monoclinic Mg(ClO$_4$)$_2$·2H$_2$O(20$\bar{1}$) (C2/m), terminated by 2 H, with O beneath, from the bulk band edges by r2SCAN+rVV10 -> surface ionization energy 8.16 eV
orthorhombic HfTi$_2$N$_3$ (Immm) by PBEsol+SOC -> resistivity at 300 K 18.0 μΩ cm
monoclinic La$_6$Ge$_2$AsTe$_3$ (C2/m) by r2SCAN+rVV10 -> elastic constant (C11) 138 GPa, elastic constant (C12) 19.6 GPa, elastic constant (C13) 25.4 GPa, elastic constant (C22) 108 GPa, elastic constant (C23) 57.2 GPa, elastic constant (C33) 100 GPa
monoclinic La$_2$RhAgZn (P2$_1$/m) by r2SCAN -> mean Bader basin volume (La) 24.7 Å³, mean Bader basin volume (Rh) 24.5 Å³, mean Bader basin volume (Ag) 29.9 Å³, mean Bader basin volume (Zn) 18.8 Å³
PbTiO3 (C2/m) by r2SCAN+rVV10 shifted to the HSE06 gap -> onset of direct absorption at 1 per μm 3.83 eV, calculated onset above band gap 0.38 eV, onset of direct absorption at 10 per μm 4.34 eV, direct absorption at 589 nm 0.00 per μm, efficiency of an ideal solar cell 0.5 μm thick by direct absorption 0.2 %
rhombohedral Rb$_2$Cu$_3$PdF$_{12}$ (R$\bar{3}$m) by r2SCAN -> distance to the next valence band of its spin 0.00 eV
hexagonal close-packed Ta by EAM (force field) -> energy relative to the Pm-3n structure 103.1 meV/atom
orthorhombic AgInTeS$_4$ (Imma) by r2SCAN shifted to the HSE06 gap -> calculated onset above band gap 0.31 eV, onset of direct absorption at 10 per μm 2.20 eV, direct absorption at 589 nm 6.4 per μm, efficiency of an ideal solar cell 0.5 μm thick by direct absorption 23.3 %
monoclinic ZrO$_2$, Ti$_{Zr}$–C$_{O}$ pair by HSE06 (remark: some electrons of C_O–Ti_Zr(-3) may be the host's own) -> net spin moment (charge -3) 1 μB
monoclinic Li$_4$CdSn$_2$S$_7$ (Cc) by r2SCAN -> energy above hull 0.0 meV/atom, cohesive energy 3.50 eV/atom, density 3.16 g/cm³, formation energy with spin-orbit coupling -1.031 eV/atom [experiment: density = 3.208 g/cm³ (monoclinic, X-ray density)]
rhombohedral Rb$_2$CoPu$_3$O$_{12}$ (R$\bar{3}$m) by r2SCAN -> electron density of states mass 1.5 m_e, effective density of conduction states at 300 K 4.6e+19 per cm³, distance to the next conduction band of its spin 0.39 eV, distance to the conduction bottom of the other spin 0.44 eV, hole mass 14 m_e, hole density of states mass 12 m_e
tetragonal MgZnSi$_2$P$_4$ (I$\bar{4}$) by r2SCAN -> mean linear thermal expansion (1000 K) 6.2 ppm/K, mean linear thermal expansion (1300 K) 6.3 ppm/K
rhombohedral Sr$_7$Zr(BO$_3$)$_6$ (R$\bar{3}$), point defect Li$_{Sr}$, at (0.04, 0.46, 0.32), Wyckoff 18f, defect E$_{form}$ minimized over allowed chemical potentials by r2SCAN with HSE06 band edges (remark: further charges may be stable) -> formation energy with Fermi level in mid gap 0.41 eV
C15 ZrFe$_2$ by vdW-DF2 -> formation energy -0.28 eV/atom [experiment: formation enthalpy = -75 kJ/mol, or -0.259 eV per atom (at 298 K, from a review of thermodynamic studies)]
Sc6CuIn2 (P-62m) by r2SCAN -> field gradient Vzz (Cu) 6.00 ×10²¹ V/m², field gradient's asymmetry (Cu) 0.00, quadrupole coupling size (Cu) 31.9 MHz, highest NQR line (Cu) 16.0 MHz, field gradient Vzz (In) 18.2 ×10²¹ V/m², field gradient's asymmetry (In) 0.00
Zn2Ge2As3P (C2), Li on Zn's site, in the growth that favours it most by r2SCAN with HSE06 band edges -> formation energy with Fermi level at valence band top (charge 0) 0.88 eV, formation energy with Fermi level at valence band top (charge -1) 0.89 eV